[experimental] TmMn6Ge6 (P6/mmm, 13 atoms per cell, diffraction): unit cell volume = 191.2 Å³
[experimental] KNiF3 (perovskite, Pm-3m, Z = 1, 78 K, cubic or pseudocubic cell): unit cell volume = 64.1 Å³
[experimental] YbFe4Al8 (CeMn4Al8 type, I4/mmm, 26 atoms per cell): unit cell volume = 379.3 Å³
[experimental] CsHgBr3 (Pm-3m, Z = 1, diffraction): unit cell volume = 192.1 Å³
[experimental] Mg2FeH6 (Fm-3m, 36 atoms per cell, diffraction): unit cell volume = 265.8 Å³
[experimental] VSe2 (1T polytype, P-3m1, 3 atoms per cell, 300 K, powder X-ray diffraction): unit cell volume = 59.6 Å³
[experimental] HgSe (zincblende, F-43m, Z = 4, 300 K): unit cell volume = 225.4 Å³
[experimental] SiC (3C zincblende, F-43m, Z = 4, 300 K): unit cell volume = 85.18 Å³
[experimental] NaWO3 (perovskite, Pm-3m, Z = 1): unit cell volume = 57.61 Å³
[experimental] ErZn5 (P6/mmm, 6 atoms per cell, diffraction): unit cell volume = 105.2 Å³
[experimental] GaSb4Cl4 (Pna21, Z = 8, diffraction): unit cell volume = 2238 Å³
[experimental] TiO (rock salt, Fm-3m, 8 atoms per cell, nominal composition, highly nonstoichiometric oxide): unit cell volume = 72.88 Å³